ZrS (zirconium monosulfide) in P4/nmm | SevenNet-0 (machine-learned potential) | average volume per atom 18.4 Å^3/atom; vs measured: volume = 19.88 Å³/atom (diffraction)
Ba2BiO6As in Amm2 | HSE06 | average volume per atom 17.6 Å^3/atom
AlBaGeH in P3m1 | GGA-PBEsol | average volume per atom 20.7 Å^3/atom; vs measured: volume = 21.32 Å³/atom (300 K, diffraction)
Mn2NH3S2 in P21/m | r²SCAN+rVV10 | average volume per atom 14.1 Å^3/atom